First-principles data

Formula; Symmetry; Case; expt.; Method; Atomic volume [A^3/atom]
C20H22O4; C2; -; volume 9.49 Å³/atom (200 K, diffraction); r²SCAN+rVV10; 8.8
Mg2Rh3Ge2; R3m; -; -; r2SCAN; 15.4
LiAg2BiCl6; R3; -; -; PBEsol; 23.6
SrYNi2P2; P-3m1; -; -; r2SCAN; 18.3
K4CuAgSbBi; Cm; uniaxial [001] strain of +1.5%; -; PBEsol; 33.3
Ti2Ru3P2; R3m; -; -; r²SCAN+SOC; 14.1
BaSrAgSb; F-43m; -; -; r²SCAN+rVV10; 33.0
PdAuSn6; R-3; -; -; PET-OMat-S (machine-learned potential); 25.5
BeCdSn2Sb4; I-42m; -; -; HSE06; 31.1
RaCd2As2; P-3m1; -; -; HSE06; 28.8
Dy3Rh4Ge13; Pm-3n; -; -; r2SCAN; 17.9
Ba3AgCdS3F3; P-4m2; -; -; r2SCAN; 22.5
ordered Sn0.25Si0.25Ge0.5; P3m1; uniaxial [1-100] strain of +3%; -; GFN1-xTB (tight binding); 25.8
ordered Y4BiTe1.5S1.5; C2/m; -; -; PBEsol; 25.9
ordered Ba0.1875Ca0.8125; P-6m2; -; -; r2SCAN; 47.6
La10Au3As8O10; I4/m; -; -; r2SCAN; 21.2
TaPt; Amm2; -; -; PBEsol; 16.3
Zn2MnO3; Cc; -; -; r²SCAN+U; 12.3
LiGdO2; Pnma; -; -; r2SCAN; 12.9
La2Rh3C2; P1; -; -; r2SCAN; 16.8
elpasolite Cs2NaDyCl6; -; -; -; r²SCAN+rVV10; 30.1
Bi6NpO12; R-3; -; -; r²SCAN+U; 16.3
La2RhGe; Amm2; -; -; r2SCAN; 25.4
TlCdZrF7; Cmcm; -; -; r2SCAN; 16.1